Calculated properties

Task: estimate the PBE+D3(BJ) result for the gallium nitride GaN.
Answer: ε(0) 11
Experiment gives it a static permittivity of 8.9 (2H).

Task: estimate the r2SCAN, for the best-conducting or the mean polarisation result for LiBi intermetallic (space group P4/mmm).
Answer: lowest plasmon energy for the most conductive or the average polarisation 4.02 eV

Task: estimate the r²SCAN result for AgTe3 (space group Im-3m).
Answer: density ρ 7.13 g/cm³, formation energy with respect to competing phases 27 meV per atom, cohesive energy 2.43 eV per atom and total density of states (TDOS) at E_F 0.64 per eV per atom

Task: estimate the HSE06 result for Cs2LiLuCl6 (space group Fm-3m).
Answer: calculated bandgap energy 6.7 eV

Q: What does r²SCAN give for KH2PO2 (space group C2/c)?
A: The density ρ is 2.05 g/cm³ and the cohesive energy is 3.88 eV per atom.

Task: estimate the r2SCAN+rVV10 result for the sodium nickel oxide Na₃Ni₁₀O₂₀ (space group P1̄).
Answer: density ρ 4.26 g/cm³, formation energy with respect to competing phases 27 meV per atom and cohesive energy 4.47 eV per atom

Q: What does r²SCAN give for the sodium tantalum oxide NaTaO₃ (space group R3c)?
A: The ε(0) is 87.
Experiment gives NaTaO3 (Pnma) a static permittivity of 113.8 (polycrystal, microwave measurement at 3.52 GHz).

Q: What does LDA give for the titanium aluminum nitride TiAlN₂ (space group P4/mmm)?
A: The bulk modulus B is 290 GPa.

Q: What does PBE give for AgSn₃ intermetallic (space group P6̄m2)?
A: The calculated bandgap energy is 0.0 eV.

Task: estimate the r²SCAN result for the scandium tantalum vanadium boride ScTaVB₆ (space group P6mm).
Answer: magnetic moment per atom 0.0 μB/atom

Q: What does PBEsol+DMFT at 600 K, paramagnetic give for cubic quadruple perovskite Mn₇CaO₁₂ (double counting: following, kelvin: 600)?
A: The DMFT gap in the paramagnetic phase is 0.0 eV, the largest long-lived local moment along one axis in paramagnetic DMFT is 4.0 μB and the largest DMFT instantaneous on-site magnetic moment (z component) is 4.03 μB.

Task: estimate the r²SCAN result for KSbP₂O₈ (space group C2/m).
Answer: density ρ 3.38 g/cm³ and cohesive energy 4.89 eV per atom

Task: estimate the r²SCAN result for ScCo₄Pd intermetallic (space group F4̄3m).
Answer: density ρ 8.23 g/cm³, formation energy with respect to competing phases 90 meV per atom, cohesive energy 4.72 eV per atom and total density of states (TDOS) at E_F 0.92 per eV per atom

Q: What does HSE06 give for SrS2 (space group I4/mcm)?
A: The atomic volume is 24 Å3/atom.

Q: What does anisotropic Eliashberg theory in PBEsol give for ScPd₅Al₂ intermetallic (space group I4/mmm)?
A: The T_c (aniso. Eliashberg) is 0.0 K.

Q: What does r²SCAN give for the sodium iron oxide Na₅FeO₃ (space group Cm)?
A: The maximum local magnetic moment is 3.36 μB, the spontaneous magnetization is 0.00 T and the energy gain of the FM state over the most stable alternative spin configuration is -35 meV per magnetic atom.